| Compound | Space group | Method | Result | experiment |
|---|---|---|---|---|
| P$_{2}$SeS$_{2}$ | C2 | r²SCAN | electronic dielectric constant 6.44 | - |
| TeO$_{2}$ | Pnma | r²SCAN | electronic dielectric constant 4.96; frequency of the lowest-lying optic mode at the zone centre -6 1/cm; highest Γ-point phonon frequency including LO–TO splitting 818 1/cm | TeO2 (alpha, tetragonal paratellurite, P41212): electronic permittivity 5.38 (single crystal, along c, 300 K, FT-IR reflectance) |
| NaAcS2 | P3m1 | r²SCAN | electronic dielectric constant 4.39; minimum optical vibrational frequency 13 1/cm; highest Γ-point phonon frequency including LO–TO splitting 281 1/cm; ν(Na) for oscillation in unison with its own images 125 1/cm | - |
| YGaS$_{2}$ | R$\bar{3}$m | r²SCAN | electronic dielectric constant 7.54 | - |